amorphous Te0.81Ga0.12Ge0.07; HSE06 hybrid DFT (remark: a learned potential made the glass); theoretical electronic gap not counting tail states: 1.168 eV
Mn5SiB2 (space group I4/mcm); r2SCAN meta-GGA; max. atomic moment: 2.39 μ_B; spontaneous magnetization: 1.39 T; magnitude of the spin polarisation P at the Fermi energy: 45 %; energy change from FM to the most stable non-FM ordering: 56 meV per magnetic atom; vs experiment: saturation moment per atom 0.7662 μB (polycrystal, 5 K, SQUID magnetometry)
PbPt2O4 (space group P-1); r2SCAN meta-GGA; lead electric field gradient (V_zz): 13.1 ×10²¹ V/m²; η of the EFG at Pb: 0.83
Ca4Al5 intermetallic (space group P6_3/mmc); r2SCAN meta-GGA; CIELAB lightness: 80; a*: 1; CIE 1976 b* coordinate: 2; CIE 1976 a,b chroma: 2